We ran PBEsol, harmonic, at constant volume on CuNiCr2O6 (R3) and found that its isochoric heat capacity at T = 298 K from harmonic lattice dynamics (DFT-PBEsol) is 194 J/(mol K). When Ba2ClF3 (P4/nmm) is calculated with PBEsol, quasi-harmonic to first order, at constant pressure, the isobaric heat capacity Cp at 300 K (PBEsol) is 145.8 J/(mol K). We ran DFT (PBEsol) on defect chalcopyrite CdGa2Te4 and found that its frequency of the lowest Γ-point optical mode (negative values denote imaginary frequencies) is 49.45 cm^-1, its directionally averaged linear coefficient of thermal expansion (CTE) at 300 K is 8.465 ppm/K, its heat-capacity-weighted average of the mode Grüneisen parameters at 300 K is 0.606, its Cp at 300 K is 169.61 J/(mol K) and its entropy S at T = 298.15 K is 307.93 J/(mol K). When Ta3HfC4 (P4/mmm) is calculated with DFT (PBEsol), the entropy S at T = 298.15 K is 163.44 J/(mol K). Experimentally, Mg3Sb2 (P-3m1) has a linear thermal expansion coefficient of 22.3 10⁻⁶/K (polycrystal, 300 to 773 K, dilatometry), a linear thermal expansion coefficient of 18.8 10⁻⁶/K (trigonal, CaAl2Si2-type, in the basal plane, 299 to 770 K, multi-temperature synchrotron powder XRD), a linear thermal expansion coefficient of 24.2 10⁻⁶/K (trigonal, CaAl2Si2-type, along c, 299 to 770 K, multi-temperature synchrotron powder XRD) and a heat capacity of 124.6 J/(mol K) (298 K). We ran DFT (PBEsol) on Mg3Sb2 (P-3m1) and found that its frequency of the lowest Γ-point optical mode (negative values denote imaginary frequencies) is 75.11 cm^-1, its directionally averaged linear coefficient of thermal expansion (CTE) at 300 K is 17.29 ppm/K, its linear thermal expansivity normal to the c-axis at 300 K is 16.32 ppm/K, its linear thermal expansion coefficient parallel to the c axis at 300 K is 19.23 ppm/K, its heat-capacity-weighted average of the mode Grüneisen parameters at 300 K is 1.543 and its Cp at 300 K is 121.20 J/(mol K). We ran a learned potential, quasi-harmonic to first order, at constant pressure, on a structure that the potential relaxed and DFT didn't on La4Rh3 (I-43d) and found that its Cp at 300 K (MLIP) is 174.3 J/(mol K). We ran a learned potential, harmonic, on a structure that the potential relaxed and DFT didn't on Rb2LiGaF6 (Fm-3m) and found that its MLIP ratio of the top to the bottom of the first phonon gap (1 if gapless) is 1.05, its zero-point energy from a machine-learned potential is 45.0 meV atom⁻¹ and its vibrational entropy at 298 K from a machine-learning potential is 270 J/(mol K). When B19 MoIr (Pmma) is calculated with PET-OMAD-S (machine-learned potential), the frequency of the lowest Γ-point optical mode (negative values denote imaginary frequencies) is 112.7 cm^-1, the directionally averaged linear coefficient of thermal expansion (CTE) at 300 K is 6.255 ppm/K, the heat-capacity-weighted average of the mode Grüneisen parameters at 300 K is 2.128, the Cp at 300 K is 47.76 J/(mol K) and the entropy S at T = 298.15 K is 64.34 J/(mol K). When Cu2CdGeO4 (C222) (element: Cu) is calculated with r2SCAN, harmonic (remark: relaxed again to a b axis 10% shorter than its try's), the upper-to-lower edge frequency ratio of the lowest phonon band gap (r2SCAN, 1 if no gap) is 1.37, the zero-point vibrational energy (ZPVE) from the r2SCAN meta-GGA is 60.2 meV atom⁻¹, the S_vib(298 K, r2SCAN) is 214.4 J/(mol K), the copper phonon band centre ωav (r2SCAN) is 161 cm^-1 and the r²SCAN average force constant of copper is 176 N/m. In experiments on ZrC (Fm-3m), the linear thermal expansion coefficient is 7 10⁻⁶/K (ceramic), the heat capacity is 37.899 J/(mol K) (single crystal, 298.15 K) and the standard entropy is 7.9 cal/(mol K) (298.15 K). We ran PET-OMAD-S (machine-learned potential) on rock-salt ZrC and found that its directionally averaged linear coefficient of thermal expansion (CTE) at 300 K is 4.451 ppm/K, its heat-capacity-weighted average of the mode Grüneisen parameters at 300 K is 1.234, its Cp at 300 K is 38.26 J/(mol K) and its entropy S at T = 298.15 K is 34.48 J/(mol K). When NbSiC2 (P-4m2) is calculated with PET-OMAD-S (machine-learned potential), the frequency of the lowest Γ-point optical mode (negative values denote imaginary frequencies) is 224.1 cm^-1, the directionally averaged linear coefficient of thermal expansion (CTE) at 300 K is 2.390 ppm/K, the heat-capacity-weighted average of the mode Grüneisen parameters at 300 K is 0.605, the Cp at 300 K is 68.72 J/(mol K) and the entropy S at T = 298.15 K is 62.80 J/(mol K). We ran a learned potential, harmonic, at constant volume, on a structure that the potential relaxed and DFT didn't on NaNbSe2 (P63/mmc) (element: Nb) and found that its harmonic vibrational heat capacity at T = 298 K using a machine-learning force field (MLFF) is 92.4 J/(mol K). As measured, ZnO (Fm-3m) has a linear thermal expansion coefficient of 15.9 10⁻⁶/K (nanostructure, 298 K, X-ray powder diffraction). As measured, ZnO (P63mc) has a standard entropy of 44 J/(mol K) (298 K). As measured, ZnO (zincite, P63mc) has a Grüneisen parameter of 0.814 (298 K) and a heat capacity of 40.25 J/(mol K) (298 K). When rock-salt ZnO (Fm-3m) is calculated with PET-OMAD-S (machine-learned potential), the directionally averaged linear coefficient of thermal expansion (CTE) at 300 K is 17.94 ppm/K, the heat-capacity-weighted average of the mode Grüneisen parameters at 300 K is 2.581, the Cp at 300 K is 45.04 J/(mol K) and the entropy S at T = 298.15 K is 48.50 J/(mol K). When TlCaF3 (P4/nmm) is calculated with a learned potential, harmonic, at constant volume, on a structure that the potential relaxed and DFT didn't, the harmonic vibrational heat capacity at T = 298 K using a machine-learning force field (MLFF) is 112.5 J/(mol K). Measurements on LiGaTe2 (I-42d) find a linear thermal expansion coefficient of 9.8 10⁻⁶/K (chalcopyrite, 303 to 563 K, variable-temperature powder XRD). We ran PET-OMAD-S (machine-learned potential) on chalcopyrite LiGaTe2 and found that its directionally averaged linear coefficient of thermal expansion (CTE) at 300 K is 16.66 ppm/K, its heat-capacity-weighted average of the mode Grüneisen parameters at 300 K is 1.053, its Cp at 300 K is 94.40 J/(mol K) and its entropy S at T = 298.15 K is 154.08 J/(mol K). When NaYSe2 (R-3m) is calculated with DFT (PBEsol), the frequency of the lowest Γ-point optical mode (negative values denote imaginary frequencies) is 122.0 cm^-1, the directionally averaged linear coefficient of thermal expansion (CTE) at 300 K is 18.48 ppm/K, the linear thermal expansivity normal to the c-axis at 300 K is 13.69 ppm/K, the linear thermal expansion coefficient parallel to the c axis at 300 K is 28.07 ppm/K, the heat-capacity-weighted average of the mode Grüneisen parameters at 300 K is 1.405 and the Cp at 300 K is 98.24 J/(mol K). In experiments on Al (Fm-3m), the linear thermal expansion coefficient is 24 10⁻⁶/K (fibre), the Grüneisen parameter is 2.1 (from cV/beta extrapolated to 0 K), the heat capacity is 24.2 J/(mol K) (fcc, 298 K) and the standard entropy is 6.769 cal/(mol K) (298.1 K, low-temperature calorimetry). We ran DFT (PBEsol) on Al (Fm-3m) and found that its directionally averaged linear coefficient of thermal expansion (CTE) at 300 K is 19.02 ppm/K, its heat-capacity-weighted average of the mode Grüneisen parameters at 300 K is 2.008, its Cp at 300 K is 23.77 J/(mol K) and its entropy S at T = 298.15 K is 26.74 J/(mol K). We ran PET-MAD, harmonic, on a structure that the potential relaxed and DFT didn't on Pt3AuZn4 (I4/mmm) and found that its MLIP ratio of the top to the bottom of the first phonon gap (1 if gapless) is 1, its zero-point energy from a machine-learned potential is 24.0 meV atom⁻¹ and its vibrational entropy at 298 K from a machine-learning potential is 315.2 J/(mol K). When TiRuRhAl (P4mm) is calculated with DFT (PBEsol), the frequency of the lowest Γ-point optical mode (negative values denote imaginary frequencies) is 155.6 cm^-1, the directionally averaged linear coefficient of thermal expansion (CTE) at 300 K is 7.278 ppm/K, the linear thermal expansivity normal to the c-axis at 300 K is 7.016 ppm/K, the linear thermal expansion coefficient parallel to the c axis at 300 K is 7.801 ppm/K, the heat-capacity-weighted average of the mode Grüneisen parameters at 300 K is 1.780 and the Cp at 300 K is 90.76 J/(mol K). We ran PBEsol, quasi-harmonic to first order, at constant pressure, with the electrons' part, if any on Ce4PdTl12 (Im-3m) and found that its isobaric heat capacity Cp at 300 K (PBEsol) is 454 J/(mol K). When Li2BaHgSb2 (P3m1) is calculated with PET-OMAD, quasi-harmonic to first order, at constant pressure, on a structure that the potential relaxed and DFT didn't, the Cp at 300 K (MLIP) is 148.8 J/(mol K). When YTlS2 (R-3m) is calculated with DFT (PBEsol), the entropy S at T = 298.15 K is 155.04 J/(mol K). We ran DFT (PBEsol) on β1-NiZn (P4/mmm) and found that its frequency of the lowest Γ-point optical mode (negative values denote imaginary frequencies) is 224.7 cm^-1, its directionally averaged linear coefficient of thermal expansion (CTE) at 300 K is 12.95 ppm/K, its heat-capacity-weighted average of the mode Grüneisen parameters at 300 K is 1.974, its Cp at 300 K is 48.08 J/(mol K) and its entropy S at T = 298.15 K is 60.80 J/(mol K). Measurements on Na (Im-3m) find a linear thermal expansion coefficient of 71 10⁻⁶/K, a Grüneisen parameter of 1.25 (298 K, from thermal expansion data), a heat capacity of 28.2 J/(mol K) (298.15 K, evaluated compilation) and a standard entropy of 12.31 cal/(mol K) (298 K). We ran DFT (PBEsol) on Na (Im-3m) (remark: doubtful) and found that its directionally averaged linear coefficient of thermal expansion (CTE) at 300 K is 64.54 ppm/K, its heat-capacity-weighted average of the mode Grüneisen parameters at 300 K is 1.319, its Cp at 300 K is 26.78 J/(mol K) and its entropy S at T = 298.15 K is 49.13 J/(mol K).